Formula, Space group, Case, Functional, Remark, Result, experiment
HfNi2, Fd-3m, in the HfW2 lattice, DFT (PBEsol), -, net moment 0.00 μB per atom, -
LiSnS2, P-3m1, -, DFT (PBEsol), -, density 4.11 g/cm³; states at Fermi level 0.40 per eV per atom, -
Mg3S2Se, I-4m2, -, DFT (PBEsol), doubtful, hole mass (harmonic mean over directions) 1.010 m_e, -
PaO, Pm-3m, -, DFT (r2SCAN), -, volume 17.4 Å³ per atom, PaO (Fm-3m): volume = 14.91 Å³/atom (diffraction)
TaI3Br, Cm, -, hybrid DFT (HSE06), -, calculated least direct gap 1.55 eV; calculated band gap with spin-orbit coupling 1.19 eV, -
B2 WMo, -, -3% [111] uniaxial strain, DFT (PBEsol), -, lowest optical phonon at the zone centre (negative if imaginary) 183.6 cm⁻¹, -
AlPNCl5, P-1, -, r²SCAN+D4, -, volume 26.4 Å³ per atom, -
ZnSiN2, R-3m, -, SevenNet-l3i5 (machine-learned potential), -, lowest optical phonon at the zone centre (negative if imaginary) -57.77 cm⁻¹, -
CuGeSe2Br, Pmn2_1, -, hybrid DFT (HSE06), -, calculated band gap 0.42 eV, -
CuAlGeSe4, I-4, -, "a calculation of masses (PBEsol's bands fitted to HSE06's, with spin-orbit coupling)", -, assured density-of-states mass of the electrons in HSE06 0.57 mₑ; limited density-of-states mass of the electrons in HSE06 0.57 mₑ, -
LaRu2P2, I4/mmm, -, DFT (r2SCAN), -, density of states within about 0.2 eV of the Fermi level 0.451 states/eV per atom, -
HfN/AlN (12 ML)/GaN at a strain of −1% with In in channel plane 4, -, -, LDA, planes in order from the GaN, sheet density 44.7 10¹²/cm²; mean barrier height 1.36 eV; least buckling of a nitride plane 0.55 Å; depth of the electron gas 7.34 Å; subband splitting 1.03 eV, -
FeAuSe2, I-42d, -, hybrid DFT (HSE06), -, calculated least direct gap 1.36 eV, -
ScGaN2, P3m1, +3% biaxial strain parallel to (0001), DFT (PBE), -, calculated band gap 1.39 eV, -
MnFeSe2, Cm, -, r²SCAN+rVV10, -, largest atomic moment 4.19 μB; magnetisation 0.00 T; lead of parallel spins over the best other order -240 meV per magnetic atom, -
BaS2O7, C2, -, DFT (r2SCAN), -, "electronic permittivity 2.58; lowest optical vibration at Γ 19 cm⁻¹; highest vibration at Γ, with the longitudinal shift 1364 cm⁻¹", -
ScZrAs2, P4/mmm, -, DFT (r2SCAN), -, net moment 0.00 μB per atom, -
TiB, Pnma, -, PET-OMAD-S (machine-learned potential), without LO-TO splitting, top optical phonon 756 cm⁻¹, -
CrB-type CaSi, -, -, PBE+D3(BJ), -, density of states within about 0.2 eV of the Fermi level 0.447 states/eV per atom; mean Fermi velocity 3.774 10⁵ m/s, -
TeO2, P-421m, -, DFT (r2SCAN), -, volume 17.6 Å³ per atom, TeO2 (P41212): volume = 14.70 Å³/atom (diffraction)
Sc2Ni4Pd2B, P4/mmm, -, "r²SCAN, for the best-conducting or the mean polarisation", -, energy of the lowest plasmon for the best-conducting or the mean polarisation 13.24 eV, -
CsPb2Br5, P4/mbm, -, hybrid DFT (HSE06), -, calculated band gap 3.83 eV, "CsPb2Br5 (tetragonal layered, I4/mcm): optical gap = 3.4 eV (single crystal, UV-vis absorption)"
TaSiN2, P3m1, -, MACE-MPA-0 (machine-learned potential), without LO-TO splitting, top optical phonon 867 cm⁻¹, -
Mn2O(CN2), C2, -, DFT (r2SCAN), -, calculated least direct gap 2.02 eV, -